Calculated properties

* beta-Si₃N₄, substitutional C impurity at the Si site paired with the O interstitial (C_Si–Oᵢ): r2SCAN (remark: C_Si–O_i(-4) can rearrange into a lower defect; some electrons of C_Si–O_i(-4) may be the host's own; C_Si–O_i(-4) may not be converged; some electrons of C_Si–O_i(-6) may be the host's own; C_Si–O_i(-6) may not be converged; C_Si–O_i can rearrange into a lower defect) (4−/6−) transition level above the valence band 5.15 eV
* α-PbO2-type MgF₂: HSE06 calculated bandgap 9.71 eV; vs lab value: MgF2 (P42/mnm): band gap = 12.4 eV (reflectance)
* Zn4P6N12Se [I-43m]: r2SCAN max. thickness-shear k² 0.2 %, maximum clamped-film piezoelectric constant e31,f 0.12 C/m², maximum harvesting FOM (e31,f)²/(ε_0ε_r) 0.2 GPa
* hexagonal As1 Hf1 Ni2 [No. 194]: r2SCAN ε′(633 nm) 9.9, imaginary part of the dielectric constant at a wavelength of 633 nm 17
* BaMn2(PO4)2 [C2]: r2SCAN+U shortest P–O bond length 1.53 Å, shortest Mn–O bond length 2.05 Å, shortest Ba–O bond length 2.72 Å
* tetragonal Ag1 Pd1 Y2 [No. 123], biaxial ε∥ = +2%, (110) plane: HSE06 lowest zone-centre optic mode frequency (negative when imaginary) 70.72 1/cm
* trigonal Al1 Ge1 P1 [No. 156]: HSE06 calculated bandgap 1.29 eV
* Ti2NiGe2 [C2/m]: r2SCAN μ0M 0.022 T, spin polarization at EF 17 %
* orthorhombic Co5 Ta3 [No. 65], -3.6% [010] uniaxial strain, lateral dimensions fixed: r2SCAN D(E) averaged from about 0.2 eV below to about 0.2 eV above EF 0.851 states/eV per atom, σ_uniaxial (tensile > 0) -14.24 GPa
* orthorhombic Cd1 Hg1 Te2(120) surface [No. 33]: r2SCAN+rVV10 surface energy 0.27 J/m2
* hexagonal Rb2 Te2 [No. 189]: r2SCAN powder SHG coefficient 0.08 pm/V, maximum second-order NLO coefficient d for co-polarized fundamental and SH waves 0.12 pm/V, Miller's delta 0.003 pm/V
* tetragonal Nb1 Pd6 Sn1 [No. 123]: MACE-MPA-0 (machine-learned potential) lowest zone-centre optic mode frequency (negative when imaginary) 85.70 1/cm
* cubic N1 Sc6 Sn2 [No. 225]: r2SCAN compression modulus 87 GPa
* Zr2Zn3Ga3 [Pmmm]: r2SCAN formation enthalpy -0.51 eV per atom
* tetragonal Cd1 S4 Yb2 [No. 141], neutral vacant S site (Va_S), 28-atom supercell, elemental reference states: r2SCAN+D4 (remark: doubtful: it includes the strain energy of another functional's geometry) formation enthalpy 1.30 eV
* monoclinic Ge1 N2 Zn2 [No. 6]: r2SCAN formation enthalpy -0.22 eV per atom
* rhombohedral Ge1 Se6 Si1 Zn2 [No. 146], +1.5% [0001] uniaxial strain, lateral dimensions fixed: r2SCAN+D3(BJ) (remark: without LO-TO splitting) highest phonon wavenumber at q = 0 (without LO–TO splitting) 360 1/cm
* tetragonal Cr1 Mo2 Rh9 [No. 123]: r2SCAN resistivity–mean free path product along the worst axis 15.0 ×10⁻¹⁶ Ω m², transport spin polarization -6 %
* monoclinic Fe1 Ni1(100) surface [No. 12], Fe1 Ni1 termination above Fe1 Ni1: r2SCAN surface energy 2.21 J/m2
* orthorhombic Fe2 Ni1 P2 Ru1 [No. 26]: r2SCAN (remark: metallic, and in good metals electrons carry most of the heat) Pugh's ratio B/G 2.38, speed of longitudinal sound waves 6.49 km s⁻¹, S-wave velocity VS 3.37 km s⁻¹, average elastic wave velocity vm 3.77 km s⁻¹, Debye temp. 499 K, minimum lattice thermal conductivity κ_min 1.5 W/mK
* orthorhombic Ca1 Cu1 La1 S1 Se2 [No. 63]: r2SCAN with spin–orbit coupling intrinsic conductivity per unit relaxation time (σ/τ) at T = 900 K 0.0014 ×10¹⁸ per Ω m s
* monoclinic Bi1 Ge1 La4 Se2 [No. 10]: r2SCAN+rVV10 G 36.3 GPa, modulus of elasticity 91.3 GPa, Poisson ratio 0.26, crystal density 6.67 g cm⁻³, K 63.1 GPa, universal elastic anisotropy (AU) 1.3
* wurtzite-stannite Cu₂CdGeS₄ [No. 31]: HSE06 calculated largest spacing between adjacent energy levels near the Fermi level 1.734 eV, calculated E_LUMO − E_HOMO 1.734 eV; vs lab value: band gap = 2.05 eV (orthorhombic wurtzite-like, quoted from earlier experiment)
* triclinic C1 La2 N2 O4 Si1 [No. 2], valence-band holes: r2SCAN with spin–orbit coupling (PF/τ)_max (300 K) 12 ×10¹⁰ W/(m K² s), (PF/τ)_max (600 K) 22 ×10¹⁰ W/(m K² s), (PF/τ)_max (900 K) 30 ×10¹⁰ W/(m K² s)
* cation-ordered orthorhombic ZnTiN₂: rSCAN (remark: doubtful: it includes the strain energy of another functional's geometry) formation enthalpy -1.10 eV per atom
* monoclinic Al1 Bi1 Te3 [No. 11]: r2SCAN+rVV10 average electron effective mass 0.25 m_0
* monoclinic Ba1 S6 Sn3 [No. 11], temp. 300 K: r2SCAN+rVV10 lattice thermal conductivity along the a axis within a single 100 nm grain 0.67 W/mK, intragrain lattice thermal conductivity along b for a grain size of 100 nm 1.4 W/mK, lattice contribution to the thermal conductivity along c within one grain of size 100 nm 0.79 W/mK
* TiCuGe2 [P4/nmm]: r2SCAN shortest Cu–Ge bond length 2.46 Å, dNN(Ge–Ge) 2.60 Å, shortest Ti–Ge bond length 2.69 Å
* Ba2GdMoO6 [C2/m]: r2SCAN+U Weiss constant θ -3.6 K
* hexagonal Bi1 Cl1 Te1 [No. 186]: r2SCAN+rVV10 Bi c-axis RMS displacement at 298 K 0.158 Å, square root of the mean-square displacement (MSD) of Bi along an axis normal to c at 298 K 0.107 Å, Te c-axis RMS displacement at 298 K 0.137 Å, square root of the mean-square displacement (MSD) of Te along an axis normal to c at 298 K 0.110 Å, Cl c-axis RMS displacement at 298 K 0.143 Å, square root of the mean-square displacement (MSD) of Cl along an axis normal to c at 298 K 0.141 Å
* monoclinic C2 Mn17 Sc2 [No. 12]: r2SCAN scandium 3d occupation number per atom 1.9, occupied Sc 3d band centre relative to EF -1.97 eV, manganese 3d occupation number per atom 5.7, occupied Mn 3d band centre relative to EF -2.96 eV, carbon 2p occupation number per atom 3.6, occupied C 2p band centre relative to EF -4.23 eV
* triclinic C₂₁H₁₄F₂O₂ [No. 2]: r2SCAN+rVV10 volume 9.7 Å³ per atom